{"formula": "Hf1 Na2 O7 Si2", "sg": "P-1, triclinic", "case": "aluminum substituting for silicon (Al(Si)), atomic position 2i: 0.27, 0.85, 0.85", "xc": "r2SCAN with HSE06 band edges", "zero-phonon line for electron capture in charge state 0 [eV]": 4.71, "Franck–Condon relaxation energy on electron trapping by the 0 charge state [eV]": 1.70, "mean phonon energy Eph for capture of an electron by the 0 charge state [meV]": 58, "Huang–Rhys factor S (lower bound, electron capture, q = 0)": 29.2, "classical CC-diagram barrier to nonradiative electron trapping by a defect of charge 0 [eV]": 1.33, "emission peak energy for radiative electron capture in charge state 0 [eV]": 3.01}
{"formula": "Cu1 S2 Sc1", "sg": "P-4m2, tetragonal", "xc": "r2SCANh", "theoretical direct band gap [eV]": 2.816, "median energy of optical transitions [eV]": 5.451, "experiment": "Cu1 S2 Sc1 (P3m1): smallest direct gap 2.3 eV (optical absorption)"}
{"formula": "Bi2InTe4", "sg": "R-3m", "xc": "r2SCAN+rVV10, for the best-conducting or the mean polarisation", "threshold energy for interband transitions to give ε″ = 1 (most conductive or averaged polarisation) [eV]": 0.64}
{"formula": "forsterite (Mg2SiO4)", "case": "lithium substituting for magnesium (Li(Mg)), 4a site at (0, 0, 0)", "xc": "r2SCAN with HSE06 band edges", "remark": "further charges may be stable", "zero-phonon line for electron capture in charge state 0 [eV]": 4.83, "Franck–Condon relaxation energy on electron trapping by the 0 charge state [eV]": 1.39, "mean phonon energy Eph for capture of an electron by the 0 charge state [meV]": 79, "Huang–Rhys factor S (lower bound, electron capture, q = 0)": 17.6, "classical CC-diagram barrier to nonradiative electron trapping by a defect of charge 0 [eV]": 2.12, "emission peak energy for radiative electron capture in charge state 0 [eV]": 3.44}
{"formula": "Mn1 Rb2 S3", "sg": "Cmce, orthorhombic", "xc": "r2SCAN+rVV10", "electron DOS effective mass [m0]": 0.48, "effective density of states in the conduction band at room temperature [cm^-3]": 8.5e+18, "energy separation to the next conduction band of the same spin [eV]": 0.09, "absolute energy difference between the majority- and minority-spin conduction band edges [eV]": 1.08, "hole effective mass [m0]": 2.4, "valence-band density-of-states effective mass [m0]": 2.5}
{"formula": "Pd5GeSi4", "sg": "P4/mmm", "case": "on the lattice of Ru5GeSi4", "xc": "r²SCAN", "average nearest-neighbour interatomic distance [Å]": 2.519, "avg. 1NN shell distance (Pd site) [Å]": 2.640}
{"formula": "AcCuO3", "sg": "Pm-3m", "xc": "r2SCAN+U", "shear modulus of elasticity [GPa]": 96, "E [GPa]": 242}
{"formula": "H2 Na3 O6 Os1", "sg": "P2_1/m, monoclinic", "xc": "r²SCAN", "elastic stiffness constant C44 [GPa]": 15.7, "elastic stiffness constant C55 [GPa]": 26.0, "elastic stiffness constant C66 [GPa]": 18.1, "elastic stiffness constant C15 [GPa]": 5.0, "elastic stiffness constant C25 [GPa]": 12.3, "elastic stiffness constant C35 [GPa]": 4.6}
{"formula": "Li1 O3 U1(11-20) slab", "sg": "R3c, rhombohedral", "case": "10.8-Å-thick slab", "xc": "TASK", "largest local spin magnetic moment μ_spin [μ_B]": 1.165}
{"formula": "Cr1 Ge1 Mn2 S6", "sg": "R3, rhombohedral", "xc": "r²SCAN", "remark": "metallic, and in good metals electrons carry most of the heat", "B/G ratio": 2.14, "speed of sound (longitudinal) [km/s]": 5.86, "shear wave velocity [km/s]": 3.14, "mean sound velocity vm [km/s]": 3.51, "ΘD [K]": 399, "lower limit of lattice thermal conductivity [W/(m K)]": 0.98}
{"formula": "gahnite (ZnAl2O4)", "case": "[110] axis strained uniaxially by -1%", "xc": "GGA-PBEsol", "theoretical direct band gap [eV]": 3.956}
{"formula": "Ge1 Hf1 Os1", "sg": "P-62m, hexagonal", "xc": "r²SCAN", "Hf 5d partial density of states at the Fermi level per eV per Hf atom": 0.42, "Os 5d partial density of states at the Fermi level per eV per Os atom": 0.49, "Ge 4s partial density of states at the Fermi level per eV per Ge atom": 0.016, "Ge 4p partial density of states at the Fermi level per eV per Ge atom": 0.16}
{"formula": "Al1 Sb1 Te1 Zn1", "sg": "R3m, rhombohedral", "xc": "PET-OMat-S (machine-learned potential)", "min. optical phonon freq. at Γ (imag. as negative) [cm-1]": 47.07, "average κL at room temperature [W/(m K)]": 12.47, "κ_lat ⊥ c at room temperature [W/(m K)]": 12.09, "c-axis κ_lat at room temperature [W/(m K)]": 13.22, "isotopically pure lattice thermal conductivity κ_pure at room temperature, averaged over x, y and z [W/(m K)]": 12.86}
{"formula": "LaMg2Bi2", "sg": "P-3m1", "xc": "r²SCAN", "ΔHf [eV/atom]": -0.7}
{"formula": "LaCo3O6", "sg": "C2/m", "xc": "r2SCAN+U", "energy offset between the first and second valence bands [eV]": 0.14}
{"formula": "Mg4 Se5 Zn1", "sg": "I-4, tetragonal", "case": "temperature: 300, mass of: Zn, mass: 112.4", "xc": "Boltzmann equation in r2SCAN+rVV10, with Zn's mass set to 112.4", "relative coherence contribution to the lattice thermal conductivity at room temperature (BTE, r2SCAN, one element's mass changed) [%]": 0.99, "four-phonon contribution to the total scattering rate of heat-carrying phonons at room temperature with one element's mass modified (BTE, r2SCAN) [%]": 11.7, "phonon MFP at 50% κL accumulation at room temperature from the r2SCAN BTE with the atomic mass of one element modified [nm]": 153.7, "κph,a (300 K, r2SCAN BTE, modified mass for one atomic species) [W/(m K)]": 9.68, "b-axis lattice thermal conductivity at room temperature (BTE, r2SCAN) with the atomic mass of one element changed [W/(m K)]": 9.68, "phonon thermal conductivity in the c direction at room temperature from the BTE with r2SCAN force constants and one element assigned a different mass [W/(m K)]": 8.99}